First-principles data

At the r2SCAN+rVV10 with HSE06 band edges level, Te on the F site in BaAgTeF (P4/nmm) (growth conditions most conducive to defect formation) (remark: further charges may be stable) shows a defect formation energy E^f for a mid-gap Fermi level of 2.98 eV.
According to r2SCAN shifted to the HSE06 gap, AlPO4 (aluminium orthophosphate) (I-4) has a refractive index extrapolated to infinite wavelength of 1.44, an optical dielectric constant of 2.08, a n at 589 nm of 1.45, an optical anisotropy Δn in the long-wavelength limit of 0.005, an optical anisotropy Δn (589 nm) of 0.005 and a Vd of 89. Experiment gives AlPO4 (P3221) an electronic permittivity of 2.35 (along c, optical value quoted from Weber's handbook). Experiment gives AlPO4 (berlinite, P3121) a refractive index of 1.524 (at 589 nm).
At the r²SCAN level, CsNdO2 (P6_3/mmc) (remark: without LO-TO splitting) shows a highest optical phonon frequency at Γ of 451 cm^-1.
At the r2SCAN + spin-orbit coupling level, CaSn5Se6 (C2/m) (remark: The undoped crystal's own electrons and holes change the coefficient by 10 μV/K or more up to 10¹⁹ per cm³ at 600 K and up to 10¹⁹ at 900 K, and the second set's often at heavier doping and lower temperature too. Those values hang on the gap, and on giving electrons and holes the same relaxation time. r2SCAN usually makes a gap too narrow. HSE06 gives these bands a gap of 0.35 eV) shows an intrinsic Seebeck coefficient at 300 K with DOS scattering of 28 μV K⁻¹, an intrinsic Seebeck coefficient at 600 K with DOS scattering of 30 μV K⁻¹ and an intrinsic Seebeck coefficient at 900 K with DOS scattering of 14 μV K⁻¹.
At the r²SCAN level, LaRhIrSi2 (I-4m2) shows a Vzz(La) of -6.88 ×10²¹ V/m², a La-site field-gradient asymmetry parameter of 0.00, an absolute value of the nuclear quadrupole coupling constant of lanthanum of 34.3 MHz, a highest nuclear quadrupole resonance frequency of lanthanum of 7.34 MHz, a Vzz(Rh) of -4.12 ×10²¹ V/m² and a Rh-site field-gradient asymmetry parameter of 0.00.
According to HSE12, GaAlS3 (Cmc2_1) has a calculated direct band gap of 4.006 eV and an optical transition energy (median) of 7.925 eV.
According to OFR2, a neutral vacancy on the N sublattice (site 2 of 3) in Ti8C3N4 (C2/m) (simulation box of 30 atoms) has an electronic density of states near the Fermi level (within about 0.4 eV) of 0.496 states/eV per atom.
According to r²SCAN, Zn2InGaO5 (Cm) has a calculated band gap of 1.2 eV. Experiment gives Zn2InGaO5 (P63/mmc) a band gap of 3.23 eV (powder, optical gap).
At the r2SCAN+U level, RbMnO2 (P-1) shows a bulk modulus of 52 GPa.
According to MS-B86bl, LiLa2AuO2Te2 (P-4m2) (biaxial ε∥ = +1.5%, (001) plane) has a ΔE vs. the undeformed cell of 3.161 meV per atom and an average in-plane stress (tensile positive) of 1.648 GPa.
At the r²SCAN level, Ga3Al8 (C2/m) shows a Ga 4s contribution to N(EF) in states per eV per Ga atom of 0.11, a Ga 4p contribution to N(EF) in states per eV per Ga atom of 0.23 and an Al 3p contribution to N(EF) in states per eV per Al atom of 0.22.
According to GGA-PBEsol, the (10-10) face of niccolite (nickel monoarsenide) (spin-unpolarized) has a surface energy of 1.0 J m-2.
According to GGA-PBEsol, Co2IrSi3 (P4/mmm) has an average volume per atom of 11 Å3/atom.
According to r²SCAN, VCoRu2 (P4/mmm) has a modulus of rigidity (G) of 130 GPa, a tensile modulus of 335 GPa, a Poisson's ratio of 0.29, a theoretical density of 10.2 g/cm3, a bulk modulus under hydrostatic loading of 262 GPa and an elastic anisotropy (universal index) of 1.0.
According to HSE, C8H7CdFO6 (P-1) has a calculated band gap of 4.6 eV.
According to r2SCAN+rVV10, the (0 0 1) face of CsSeCN (caesium selenocyanate) (Pnma) (terminated by Se over Cs, from the bulk band edges) has a surface IP of 5.4 eV.